DFT results

At the r2SCAN level, SnCN2 [P6_3/mmc] shows a volume of 16.4 Å^3/atom.

At the r2SCAN+U level, Na2MgCo3O8 [C2/m] shows a volume of 11.0 Å^3/atom.

At the GFN1-xTB (tight binding) level, Sn4GeSi3 [P3m1] (at a pressure of 1 GPa) shows a volume of 26.5 Å^3/atom.

At the r2SCAN level, RaLa2FeS5 [I4/mcm] shows a volume of 24.6 Å^3/atom.

At the r2SCAN level, ZrInSn [Cmcm] shows a volume of 22.7 Å^3/atom.

At the SevenNet-l3i5 (machine-learned potential) level, TaN (tantalum mononitride) [I4_1md] (+1.6% equibiaxial strain in (001)) shows a volume of 11.2 Å^3/atom. As measured, unstrained TaN (P6/mmm) has a volume of 11.31 Å³/atom (diffraction).

At the HSEsol level, Rb2LiBi [Cmcm] shows a volume of 40.0 Å^3/atom.

According to r2SCAN, La2RhSi3 [Fmmm] has a volume of 21.7 Å^3/atom.

At the PBEsol level, rhombohedral lanthanum cobalt oxide shows a volume of 10.8 Å^3/atom. In the lab, LaCoO3 (Pm-3m) shows a volume of 11.15 Å³/atom (diffraction).

According to PBEsol, Ba3FeBi2O9 [P-3m1] (at 1.5 GPa) has a volume of 14.6 Å^3/atom.

According to r2SCAN+U, Ba2CrPuO6 [Fm-3m] has a volume of 14.2 Å^3/atom.

According to r2SCAN+rVV10, KLi2LaI6 [R3] has a volume of 38.0 Å^3/atom.

According to PBEsol, ε-indium(III) sulfide (uniaxial [11-20] strain of +0.5%) has a volume of 22.0 Å^3/atom. When unstrained In2S3 (R-3c) is measured, the volume is 21.83 Å³/atom (diffraction).

According to PBEsol, RbLiHgSe2 [I-4m2] has a volume of 26.2 Å^3/atom.

At the mBEEF level, AgNO3 (silver(I) nitrate) [R-3c] shows a volume of 14.0 Å^3/atom. Experiment gives AgNO3 (Pbca) a volume of 12.97 Å³/atom (diffraction).

According to r2SCAN, CrB4 (chromium tetraboride) [Pnnm] has a volume of 7.3 Å^3/atom. Measurements on CrB4 (Immm) find a volume of 7.45 Å³/atom (diffraction).